RhPd2Pt [P4/mmm] by r2SCAN meta-GGA -> resistivity times mean free path along worst axis 8.23 ×10⁻¹⁶ Ω m², spin polarisation of current 5 %
B1 PbTe by r2SCANh -> energy of formation -0.52 eV/atom; vs experiment: formation enthalpy = -70.6 kJ/mol, or -0.366 eV per atom (at 298 K)
Fe₂O₇C₂ [P321, No. 150] by r2SCAN+U -> energy of formation -1.50 eV/atom
MoWS₄ [Amm2, No. 38] by r2SCAN + SOC (remark: The undoped crystal's own electrons and holes change the coefficient by 10 μV/K or more up to 10¹⁸ per cm³ at 900 K, and the second set's often at heavier doping and lower temperature too. Those values hang on the gap, and on giving electrons and holes the same relaxation time. r2SCAN usually makes a gap too narrow. HSE06 gives these bands a gap of 1.49 eV) -> undoped Seebeck coefficient (a, 600 K) -89 μV/K, undoped Seebeck coefficient (a, 900 K) -47 μV/K, undoped Seebeck coefficient (b, 600 K) 168 μV/K, undoped Seebeck coefficient (b, 900 K) 166 μV/K, undoped Seebeck coefficient (c, 600 K) -265 μV/K, undoped Seebeck coefficient (c, 900 K) -170 μV/K